r²SCAN+rVV10 predicts that Ca2PRh in R3m, #160 has an energy above hull of 124 meV/atom, a cohesive energy of 4.32 eV/atom, a states at Fermi level of 0.61 per eV per atom, an unenhanced Sommerfeld coefficient of 5.72 mJ/(mol K²) and a density of 3.36 g/cm³.
r2SCAN predicts that AsC3V4 in P6_3/mmc, #194 has an energy above hull of 66 meV/atom, a cohesive energy of 6.10 eV/atom, a states at Fermi level of 0.58 per eV per atom, an unenhanced Sommerfeld coefficient of 10.96 mJ/(mol K²) and a density of 6.35 g/cm³.
r2SCAN predicts that Ca2MgZn7 in P-4m2 has an energy above hull of 53 meV/atom, a cohesive energy of 1.84 eV/atom, a states at Fermi level of 0.45 per eV per atom, an unenhanced Sommerfeld coefficient of 10.7 mJ/(mol K²) and a density of 4.83 g/cm³.
r2SCAN predicts that CrFePd6 in P4/mmm has an energy above hull of 16 meV/atom, a cohesive energy of 4.24 eV/atom, a states at Fermi level of 0.93 per eV per atom, an unenhanced Sommerfeld coefficient of 17.52 mJ/(mol K²) and a density of 10.61 g/cm³.
r2SCAN gives MgYZn4 in P6/mmm, #191 an energy above hull of 0.0 meV/atom, a cohesive energy of 2.28 eV/atom, a states at Fermi level of 0.48 per eV per atom, an unenhanced Sommerfeld coefficient of 6.78 mJ/(mol K²) and a density of 5.70 g/cm³.
r2SCAN predicts that Al2HfLaNi4 in P-6m2, #187 has an energy above hull of 49 meV/atom, a cohesive energy of 5.04 eV/atom, a states at Fermi level of 0.73 per eV per atom, an unenhanced Sommerfeld coefficient of 13.68 mJ/(mol K²), a density of 7.77 g/cm³ and a formation energy with spin-orbit coupling of -0.530 eV/atom.
r2SCAN gives ErFe2Si2 in I4/mmm, #139 an energy above hull of 0.0 meV/atom, a states at Fermi level of 0.28 per eV per atom, an unenhanced Sommerfeld coefficient of 3.30 mJ/(mol K²), a density of 7.28 g/cm³ and a net moment without 4f moments of 4.98 μB per formula unit.
r2SCAN predicts that ScIn4 in I4/m has an energy above hull of 113 meV/atom, a cohesive energy of 2.94 eV/atom, a states at Fermi level of 0.71 per eV per atom, an unenhanced Sommerfeld coefficient of 8.40 mJ/(mol K²) and a density of 7.01 g/cm³.
r²SCAN+U predicts that Ca2MnRuO6 in P21/m has an energy above hull of 7 meV/atom, a states at Fermi level of 0.07 per eV per atom, an unenhanced Sommerfeld coefficient of 1.6 mJ/(mol K²) and a density of 4.91 g/cm³.
r2SCAN predicts that LaY3Sc in C2/c has an energy above hull of 91 meV/atom, a cohesive energy of 3.97 eV/atom, a states at Fermi level of 0.88 per eV per atom, an unenhanced Sommerfeld coefficient of 10.35 mJ/(mol K²) and a density of 4.59 g/cm³.
r2SCAN predicts that Cu9Mg2Sc in R-3m, #166 has an energy above hull of 11 meV/atom, a cohesive energy of 3.68 eV/atom, a states at Fermi level of 0.45 per eV per atom, an unenhanced Sommerfeld coefficient of 12.7 mJ/(mol K²) and a density of 6.67 g/cm³.
r2SCAN predicts that Al4Ir2LaPd in R-3m, #166 has an energy above hull of 75 meV/atom, a cohesive energy of 5.45 eV/atom, a states at Fermi level of 0.38 per eV per atom, an unenhanced Sommerfeld coefficient of 7.20 mJ/(mol K²), a density of 8.67 g/cm³ and a formation energy with spin-orbit coupling of -0.856 eV/atom.
r2SCAN predicts that Ni5SSn in P4/mmm, #123 has an energy above hull of 38 meV/atom, a cohesive energy of 4.40 eV/atom, a states at Fermi level of 0.63 per eV per atom, an unenhanced Sommerfeld coefficient of 10.43 mJ/(mol K²), a density of 8.63 g/cm³ and a formation energy with spin-orbit coupling of -0.192 eV/atom.
r2SCAN gives Al3CoNi12 in P4/mmm, #123 an energy above hull of 6 meV/atom, a cohesive energy of 4.77 eV/atom, a states at Fermi level of 0.58 per eV per atom, an unenhanced Sommerfeld coefficient of 21.9 mJ/(mol K²) and a density of 8.05 g/cm³.
r2SCAN gives Ba5LaO6 in C2/m, #12 an energy above hull of 8 meV/atom, a cohesive energy of 5.43 eV/atom, a states at Fermi level of 0.18 per eV per atom, an unenhanced Sommerfeld coefficient of 5.2 mJ/(mol K²) and a density of 6.25 g/cm³.
r2SCAN predicts that AlPb2Ti5 in I4/mcm, #140 has an energy above hull of 0.0 meV/atom, a cohesive energy of 4.32 eV/atom, a states at Fermi level of 0.80 per eV per atom, an unenhanced Sommerfeld coefficient of 14.96 mJ/(mol K²), a density of 7.57 g/cm³ and a formation energy with spin-orbit coupling of -0.253 eV/atom.
r2SCAN predicts that Ir2Ni in Cm, #8 has an energy above hull of 71 meV/atom, a cohesive energy of 6.24 eV/atom, a states at Fermi level of 1.07 per eV per atom, an unenhanced Sommerfeld coefficient of 7.59 mJ/(mol K²), a density of 18.45 g/cm³ and a formation energy with spin-orbit coupling of 0.047 eV/atom.
As measured, Ir2Si2Y (P4/nmm) has a Sommerfeld coefficient of 8 mJ/(mol K²) (from the heat capacity, on a polycrystal). r2SCAN gives CaBe2Ge2-type Ir2Si2Y an energy above hull of 28 meV/atom, a cohesive energy of 6.69 eV/atom, a states at Fermi level of 0.44 per eV per atom, an unenhanced Sommerfeld coefficient of 5.15 mJ/(mol K²), a density of 10.61 g/cm³ and a formation energy with spin-orbit coupling of -1.136 eV/atom.
Experiment gives Ti2S3 (phase not stated) a density of 3.58 g/cm³. r2SCAN predicts that dititanium trisulfide (Ti2S3) in R-3, #148 has an energy above hull of 17 meV/atom, a cohesive energy of 5.27 eV/atom, a states at Fermi level of 0.58 per eV per atom, an unenhanced Sommerfeld coefficient of 6.80 mJ/(mol K²) and a density of 3.60 g/cm³.
r2SCAN predicts that FeNi15Zn4 in P4/mmm, #123 has an energy above hull of 16 meV/atom, a cohesive energy of 4.13 eV/atom, a states at Fermi level of 0.62 per eV per atom, an unenhanced Sommerfeld coefficient of 29.4 mJ/(mol K²) and a density of 9.06 g/cm³.
r2SCAN predicts that Au5GaY6 in Immm, #71 has an energy above hull of 54 meV/atom, a cohesive energy of 4.59 eV/atom, a states at Fermi level of 0.51 per eV per atom, an unenhanced Sommerfeld coefficient of 14.5 mJ/(mol K²), a density of 9.52 g/cm³ and a formation energy with spin-orbit coupling of -0.893 eV/atom.
r2SCAN gives InGa2Al in Pmmm an energy above hull of 79 meV/atom, a cohesive energy of 2.84 eV/atom, a states at Fermi level of 0.38 per eV per atom, an unenhanced Sommerfeld coefficient of 3.64 mJ/(mol K²) and a density of 5.91 g/cm³.
r2SCAN predicts that Ni3YZn2 in Cmmm, #65 has an energy above hull of 0.0 meV/atom, a cohesive energy of 3.89 eV/atom, a states at Fermi level of 0.71 per eV per atom, an unenhanced Sommerfeld coefficient of 10.08 mJ/(mol K²) and a density of 7.64 g/cm³.
r2SCAN gives NiRh2Ir9 in P4/mmm an energy above hull of 40 meV/atom, a cohesive energy of 6.62 eV/atom, a states at Fermi level of 1.00 per eV per atom, an unenhanced Sommerfeld coefficient of 28.2 mJ/(mol K²), a density of 19.87 g/cm³ and a formation energy with spin-orbit coupling of 0.007 eV/atom.
r2SCAN predicts that C3Ge3Sc2Ti4 in C2/c, #15 has an energy above hull of 77 meV/atom, a cohesive energy of 5.97 eV/atom, a states at Fermi level of 0.36 per eV per atom, an unenhanced Sommerfeld coefficient of 10.2 mJ/(mol K²) and a density of 5.20 g/cm³.
r2SCAN gives FeTaZr2 in P4mm, #99 an energy above hull of 111 meV/atom, a cohesive energy of 5.97 eV/atom, a states at Fermi level of 0.83 per eV per atom, an unenhanced Sommerfeld coefficient of 7.80 mJ/(mol K²), a density of 9.35 g/cm³ and a formation energy with spin-orbit coupling of 0.029 eV/atom.
r²SCAN+U predicts that Cu2Fe3O24P6Ti in P1, #1 has an energy above hull of 48 meV/atom, a states at Fermi level of 0.22 per eV per atom, an unenhanced Sommerfeld coefficient of 18.7 mJ/(mol K²) and a density of 3.52 g/cm³.
r²SCAN+rVV10 gives LiSe6Ti3 in P-3m1, #164 an energy above hull of 14 meV/atom, a cohesive energy of 4.61 eV/atom, a states at Fermi level of 0.44 per eV per atom, an unenhanced Sommerfeld coefficient of 10.5 mJ/(mol K²) and a density of 5.04 g/cm³.
r2SCAN predicts that AlO8P2Sr in P-3m1, #164 has an energy above hull of 95 meV/atom, a cohesive energy of 5.63 eV/atom, a states at Fermi level of 0.32 per eV per atom, an unenhanced Sommerfeld coefficient of 9.1 mJ/(mol K²) and a density of 3.37 g/cm³.
r2SCAN predicts that Au4Ba2Ge3Pd in P-4m2, #115 has an energy above hull of 91 meV/atom, a cohesive energy of 3.86 eV/atom, a states at Fermi level of 0.47 per eV per atom, an unenhanced Sommerfeld coefficient of 11.2 mJ/(mol K²), a density of 10.16 g/cm³ and a formation energy with spin-orbit coupling of -0.525 eV/atom.
r2SCAN gives Cu4MgSr in F-43m, #216 an energy above hull of 89 meV/atom, a cohesive energy of 3.19 eV/atom, a states at Fermi level of 0.68 per eV per atom, an unenhanced Sommerfeld coefficient of 9.60 mJ/(mol K²) and a density of 6.13 g/cm³.
r2SCAN gives Ag12S13Sb4 in I-43m, #217 an energy above hull of 36 meV/atom, a cohesive energy of 3.04 eV/atom, a states at Fermi level of 0.85 per eV per atom, an unenhanced Sommerfeld coefficient of 58.0 mJ/(mol K²), a density of 5.23 g/cm³ and a formation energy with spin-orbit coupling of -0.171 eV/atom.